First-principles data

r²SCAN predicts that the (11-20) surface of Pb2CGe (R3m) (film 6.1 angstroms in thickness) has a work function of 3.3 eV.
r²SCAN gives the (010) surface of MnP-type IrSi (Pnma) a work function of 4.9 eV. Experimentally, IrSi (Pnma) has a work function of 5.08 eV (photoemission in UHV).